* Ga1 Mo1 Nb1 Sc1 [P4mm, no. 99], +0.5% (110) biaxial strain: r2SCAN lowest optical-branch frequency at the BZ center (negative for an imaginary mode) 112.6 cm^-1
* Ca1 Fe3 H1 O9 Si2 [Pnma, no. 62]: r²SCAN+U E above hull 0.0 meV per atom, ρ_calc 4.04 g cm⁻³ [lab value: density = 4.1 g/cm³ (ilvaite)]
* C1 N3 Nb3 Zr1(11-20) surface [P3m1, no. 156], 4.6 Å slab: MS-B86bl workfunction 3.66 eV
* Pt2 Rh7 [P-31m, no. 162]: r2SCAN formation energy per atom -0.01 eV/atom
* Pd2HfSb [P63/mmc]: r2SCAN real dielectric function ε1(633 nm) 9.1, imaginary permittivity ε″ at 633 nm 18
* disodium hexahydroxoplatinate [P-3, no. 147]: r²SCAN, of the electrons alone, at long wavelengths optical anisotropy Δn 0.145, real part of the refractive index 1.738
* B2 Ba1 Se6 [Cmce, no. 64], fluorine at the selenium position (FSe), Wyckoff site 16g, x = 0.21, y = 0.19, z = 0.59, growth conditions minimizing the defect's E_form: r²SCAN with HSE06 band edges energy of formation for net charge +1 with the electron chemical potential at the VBM 0.79 eV, energy of formation for net charge 0 with the electron chemical potential at the VBM 1.56 eV, energy of formation for net charge -1 with the electron chemical potential at the VBM 2.40 eV
* Cl3 Cs1 Rb2 [P-3m1, no. 164]: r²SCAN+rVV10 average volume of cesium atoms by Bader partitioning 39.3 Å³, average volume of rubidium atoms by Bader partitioning 29.1 Å³, average volume of chlorine atoms by Bader partitioning 39.8 Å³
* actinium(III) bromide [P6_3/m, no. 176]: HSE06 theoretical energy gap 5.17 eV
* Bi2O2(SeO4) [Ccce], (011) surface, ending in O over Bi, from the bulk band edges: HSE06 surface electron affinity (EA) 3.73 eV
* Cu2 Sr1 Te2 [P-3m1, no. 164]: r²SCAN+rVV10 in-plane (ab) electron effective mass 0.29 m_0, electron effective mass along c 3.5 m_0
* Ca2 O8 Tc3 [C2/m, no. 12]: r²SCAN shifted to the HSE06 gap long-wavelength limit of the optical refractive index n∞ 2.28, electronic dielectric constant 5.19, index of refraction at 589 nm 2.40, optical anisotropy Δn in the long-wavelength limit 0.360, double refraction for 589 nm light 0.468, reciprocal dispersive power 12
* Mg1 Rh1 Sn2(201) surface [Pnma, no. 62]: r2SCAN surface formation energy 0.71 J/m²
* Ir1 La1 Pd1 Si2 [I-4m2, no. 119]: r2SCAN formation energy per atom -0.97 eV/atom
* Ba1 Nd2 O10 Ti3 [Cmcm, no. 63]: r2SCAN Ba 5p orbital occupancy per atom 5.9, barium 5p band centre (filled states only, valence band top at zero) -10.34 eV, Nd 5d orbital occupancy per atom 1.2, neodymium 5d band centre (filled states only, valence band top at zero) -2.80 eV, Ti 3d orbital occupancy per atom 2.0, titanium 3d band centre (filled states only, valence band top at zero) -3.05 eV
* C10H9Cl4N3Pt [P2_1/m, no. 11]: r²SCAN+rVV10 volume 11.8 Å3/atom
* Mg2 Pd1 Sr1 [R3m, no. 160]: SevenNet-l3i5 (machine-learned potential) B0 33 GPa
* Hf2 N1 Si1 [P6_3/mmc, no. 194]: Eliashberg theory (on r²SCAN's linear response, with PBEsol's spin-orbit correction) Sommerfeld coefficient γ (r2SCAN, SOC-corrected where applicable) 5.09 mJ/(mol K²), superconducting transition temperature from anisotropic Eliashberg theory in r2SCAN, including any correction for spin-orbit coupling 3.3 K, λep 0.60, isotropic Eliashberg Tc 3.0 K, spread of the SC gap Δ(k) over the FS (r2SCAN, incl. any SOC correction) 57 %, clean-limit London penetration depth (r2SCAN, with any spin-orbit correction) 43 nm
* Mg1 Pt4 Sn2 Sr1 [R-3m, no. 166], +1% [0001] uniaxial strain: r2SCAN average transverse strain -0.180 %
* tetragonal bismuth(III) oxybromide, electrons in the conduction band: r²SCAN + SOC maximum S²σ/τ at 300 K for abs(S) ≥ 100 μV/K 4.1 ×10¹⁰ W/(m K² s)
* Ag1 As1 Se2 [R-3m, no. 166], electrons in the conduction band: HSE06 + SOC thermoelectric power (TEP) at 900 K with doping of 1e+18 per cubic centimetre -56 μV K⁻¹, thermoelectric power (TEP) at 900 K with doping of 1e+19 per cubic centimetre -145 μV K⁻¹, thermoelectric power (TEP) at 900 K with doping of 1e+20 per cubic centimetre -244 μV K⁻¹, thermoelectric power (TEP) at 900 K with doping of 1e+21 per cubic centimetre -106 μV K⁻¹
* a-Hf–Al–O–N (33.7 at.% Hf, 2.9 at.% Al, 46.2 at.% O and 17.1 at.% N): r²SCAN+rVV10 (remark: a learned potential made the glass) dielectric constant (electronic part) 5.19, static dielectric constant ε0 23.2
* germanium(II) selenide [R3m, no. 160]: r2SCAN r2SCAN-calculated gap in the absence of spin-orbit effects 0.46 eV [lab value: GeSe (Pnma): band gap = 1.2 eV (optical)]
* Ba3 O4 Ru1 Sb1 Sc1 [P4/nmm, no. 129]: r²SCAN+rVV10 formation energy per atom -2.57 eV/atom